trigonal AlO3Sc (P3m1), nanosheet, 4-layer | MACE-MPA-0+D3(BJ) (machine-learned potential) | cleaving energy 1.25 J/m²
hexagonal beryllium aluminum oxide (BeAl2O4) (P6_3mc) | HSE06 | calculated bandgap energy 8.62 eV; vs experiment: BeAl2O4 (chrysoberyl, Pnma): band gap 9.0 eV (single crystal)
zinc-blende MnSe (F-43m) | r2SCAN+rVV10 | density 4.53 g/cc | cohesive energy 3.99 eV atom⁻¹; vs experiment: MnSe (Fm-3m): cohesive energy 3.52 eV per atom (heats of formation); MnSe (cubic, Fm-3m): density 5.59 g/cm³ (288 K)
rhombohedral NaSe2Ti (R-3m), lattice fixed to that of NaTiS2 | AM05 | N(E) within ~0.2 eV of E_F 0.528 states/eV per atom | average Fermi velocity 3.624 10⁵ m/s
NbCoSi (Pnma) | PBEsol | density 7.64 g/cc | DOS at the Fermi level 0.28 per eV per atom
TaNbS6 (P-1) | r2SCAN+rVV10 | maximum eigenvalue of the hole effective-mass tensor 9.24 m_e | vertical energy spacing from the valence band edge to the next band below 0.67 eV | smallest vertical gap to the next band up among states near the conduction band edge 0.05 eV | minimum splitting between the top two valence bands near the VBM 0.04 eV | electron effective mass averaged in the layer plane 0.41 m_e
cubic AlPd3 (Pm-3m) | r2SCAN | density 9.91 g/cc | decomposition energy (negative if stable) 50 meV per atom | cohesive energy 4.57 eV atom⁻¹ | DOS at the Fermi level 0.74 per eV per atom
rhombohedral CdTe2Zn (R3m) | PBEsol | isotropic shear modulus μ (Hill approximation) 17.88 GPa | E_VRH 47.35 GPa | C11 71.18 GPa | C12 31.74 GPa | C13 29.40 GPa
CaPdH (Cmcm) | r2SCAN | formation energy from the elements -0.59 eV atom⁻¹
rhombohedral MnNi2O6Zn (R3) | r2SCAN+U | density 5.87 g/cc | decomposition energy (negative if stable) 65 meV per atom
GaSb, doped with 10^17.6 cm⁻³ Si and 10^19.2 cm⁻³ B, grown at 625 °C with anion share 0.5 and 10^−2 bar of hydrogen, annealed at 450 °C | VASP (PBEsol) | base-10 logarithm of the hole concentration per cm³ 19.65 | acceptor ionization energy 0.0101 eV | log10 of the number of compensating elementary charges per cm³ 14.55 | dopant chemical potential relative to saturation 0.855 eV
naquite (iron monosilicide), +1.6% strain applied along the [001] axis | PBE | density 6.287 g/cc | mean NN distance 2.281 angstrom | shortest bond length from Fe to its first coordination sphere 2.281 angstrom | largest Fe–ligand distance in the first coordination shell 2.748 angstrom | average strain perpendicular to the loading direction -0.404 %; vs experiment: unstrained FeSi (P213): density 6.1 g/cm³
B1 potassium fluoride, start: r²SCAN | GW (G0W0 from r2SCAN) | calculated bandgap energy 10.63 eV; vs experiment: band gap 10.8 eV
vacancy-ordered double perovskite cesium zirconium bromide | r2SCAN+rVV10 | density 4.43 g/cc | decomposition energy (negative if stable) -99 meV per atom | cohesive energy 3.75 eV atom⁻¹
Dy2GeI2 (R-3m) | optB86b-vdW | sliding energy barrier 1.34 meV/Å²
orthorhombic Ge3HfO8 (Immm) | GLLB-SC | calculated minimum direct band gap 3.583 eV